Simulation summary

BeNbSi (space group Pnma); r2SCAN; partial DOS of Nb 4d states at EF per eV and Nb atom: 0.79; partial DOS of Si 3p states at EF per eV and Si atom: 0.10
Pb2ZrTiO6(100) (I4mm) [perovskite (110)] deposited on ZnCN2(100) (I-42d); r2SCAN+rVV10; smallest cross-interface atomic separation: 1.92 Å
GeHfO4 (space group I41/amd), temperature: 300 K; r2SCAN; lattice contribution to the thermal conductivity along a within one grain of size 100 nm: 7.7 W/(m·K); intragrain lattice thermal conductivity along b for a grain size of 100 nm: 7.7 W/(m·K); c-axis lattice thermal conductivity of a single 100 nm grain: 8.7 W/(m·K)
ordered GeSe0.25S0.75 (space group P-1); HSE06 + spin-orbit coupling; relaxation-time-normalized electrical conductivity of the undoped crystal at 900 K: 0.00078 ×10¹⁸ per Ω m s
InSe6Sn5 (space group C2/m); r2SCAN+rVV10; optical absorption per unit volume of a small spherical particle in water between 400 and 700 nm: 9.0 μm²/μm³; optical absorption per unit volume of a small spherical particle in water between 700 and 1350 nm: 3.1 μm²/μm³
Ge4Mn4YZr (space group P4/mmm); r2SCAN; ε1 at 633 nm: 6.7; imaginary dielectric function ε2(633 nm): 18
Nb2O6Sr (space group Amm2); HSE06; calculated direct gap Eg^dir: 3.96 eV; vs experiment: Nb2O6Sr (P21/c): band gap 4.18 eV (powder, UV-vis diffuse reflectance absorption edge)
ErAsTe (space group Pnma), at 600 K; r2SCAN; phonon thermal conductivity: 2.1 W/(m·K); lattice contribution to thermal conductivity in the isotopically pure limit: 2.1 W/(m·K); phonon thermal conductivity κph in grains of size 100 nm: 1.7 W/(m·K); phonon thermal diffusivity: 1.3 mm²/s; constant-volume volumetric heat capacity ρc_v: 1.66 MJ/(m³ K); heat-capacity-weighted mean anharmonic linewidth relative to frequency (%): 2.2
Cu(CO)(HSO4) (space group P21/c); r2SCAN+rVV10; V/N: 13 Å³ per atom; vs experiment: volume 14.00 Å³/atom (diffraction)
Al2Cu15La2 (space group R-3m); r2SCAN; unscreened Drude plasma frequency ħω_p: 3.60 eV; lowest unscreened intraband plasma energy over electric-field directions: 3.35 eV; energy of the lowest plasmon mode: 12.08 eV; −Re(ε)/Im(ε) at a wavelength of 633 nm: 0.89; total solar absorptance of an opaque surface: 28 %; light transmittance τv of a 10 nm layer: 32 %
Ba2Ga2Sr3 (space group C2/m); r2SCAN; elastic stiffness constant C46: 1.4 GPa
AlRu2Sc (space group P4/mmm); r2SCAN; imaginary dielectric function ε2 (interband only) at 3 eV: 12; imaginary dielectric function ε2 (interband only) at 5 eV: 12
FeNpO6Pb (space group P-31c); r2SCAN+U; calculated direct gap Eg^dir: 0.64 eV; calculated fundamental gap including spin–orbit effects: 0.46 eV
O6SbVY (space group Cc); r2SCAN+U; Sb 5p orbital occupancy per atom: 1.0; mean energy of the filled antimony 5p states measured from the valence band edge: -5.69 eV; O 2p orbital occupancy per atom: 5.0; mean energy of the filled oxygen 2p states measured from the valence band edge: -3.45 eV
Nb2CoIrNi8 (space group P-4m2), -0.8% uniaxial strain along [100]; r2SCAN; mean density of states in a window of roughly ±0.4 eV centred on EF: 0.741 states/eV per atom; DOS spin polarization near EF: -22.71 %; maximum atom-resolved spin moment: 1.820 Bohr magnetons
AlB2InN4 (space group I-42m); PBEsol; wavenumber of the lowest-lying optical phonon at the Brillouin zone centre (negative if imaginary): 248.2 cm^-1; average high-frequency dielectric constant: 5.908; orientationally averaged refractive index in the long-wavelength limit: 2.431; optical anisotropy Δn (ne − no): 0.072
RhPd2Al3 (space group P-3m1); r2SCAN; optical reflectivity R at 450 nm: 30 %; optical reflectivity R at 550 nm: 40 %; optical reflectivity R at 633 nm: 59 %; optical reflectivity R at 650 nm: 62 %
PdNiAuIn (space group Pmmm), -1% biaxial strain in the (001) plane; r2SCAN; mean density of states in a window of roughly ±0.2 eV centred on EF: 0.265 states/eV per atom; strain energy per atom: 2.177 meV atom⁻¹; mean in-plane stress σ∥ (positive = tensile): -2.245 GPa
Ag2CdSiS4 (space group Pmn21), F on S's site, site 2a at 0 0.39 0.87, in the growth that favours it most; r2SCAN with HSE06 band edges; defect formation energy at the valence band maximum (q = +1): 0.04 eV; defect formation energy at the valence band maximum (q = 0): 1.87 eV; defect formation energy at the valence band maximum (q = -1): 3.18 eV
Mn2TiF8 (space group C2/m); r2SCAN+U; valence-band separation Ev1 − Ev2 within the VBM spin channel: 0.22 eV
CdCl2Cs2O6V2 (space group Cm); r2SCAN (remark: signs depend on the cell's orientation); Pockels coefficient r23: 0.97 pm/V; Pockels coefficient r53: 0.52 pm/V; Pockels coefficient r11: 0.38 pm/V; Pockels coefficient r31: 0.28 pm/V
CrN2Sr (space group P21/c); r2SCAN shifted to the HSE06 gap; calculated absorption threshold measured from the band-gap energy: 0.08 eV; direct optical absorption onset E_onset at 10 μm⁻¹: 1.37 eV; photovoltaic efficiency limit of a 0.5 μm film from direct optical transitions: 30.6 %
In2La5Sb (space group I4/mcm); r2SCAN; density ρ: 6.62 g/cm3
CrFeMgO4 (space group P4122); r2SCAN+U; conduction-band effective mass: 13.00 m₀
MoNb7 (space group P4/mmm), +1.5% (110) biaxial strain; r2SCAN; out-of-plane strain normal to (110): -2.190 %
Ba3Zn5 (space group P63/mmc); r2SCAN; imaginary dielectric function ε2 (interband only) at 0.5 eV: 59; imaginary dielectric function ε2 (interband only) at 0.75 eV: 35; imaginary dielectric function ε2 (interband only) at 1 eV: 25; imaginary dielectric function ε2 (interband only) at 1.25 eV: 31; imaginary dielectric function ε2 (interband only) at 1.5 eV: 27; imaginary dielectric function ε2 (interband only) at 2 eV: 9.9
β-Ga2O3 (space group C2/m), Al on Ga's site next to a vacancy of O; HSE06 (remark: Al_Ga–v_O(+2) has rearranged away from the named sites; shallow levels aren't counted); most positive stable charge state: 2 e
O4TiV2 (space group Fd-3m), temperature: 300; Boltzmann equation in the hybrid HSE06 (remark: without scattering by spins); HSE06-BTE ⟨κl⟩ at room temperature: 29.17 W/(m·K); lattice thermal conductivity along the least conductive direction at room temperature (BTE, HSE06): 29.17 W/(m·K); κph anisotropy ratio (max/min, 300 K, HSE06-BTE): 1.00
a-Hf0.5Y0.33Zr0.17O1.29N0.36; r2SCAN+rVV10 (remark: a learned potential made the glass); mean Z*_Hf: 4.75 e; mean Z*_N: -3.18 e; mean Z*_O: -2.60 e; mean Z*_Y: 3.92 e; mean Z*_Zr: 4.91 e
C14H14CuN2O6 (space group P-1); HSE06; calculated band gap: 3.9 eV
Ba3O5Sc2Te (space group P4/mmm); r2SCAN; calculated band gap: 2.3 eV
ZrC(100) (Fm-3m)/GeTe(11-20) (R3m) interface; r2SCAN+rVV10 with HSE06 band edges (remark: this method failed a lab check: a barrier's change between two metals on one substrate); electron barrier height: 0.786 eV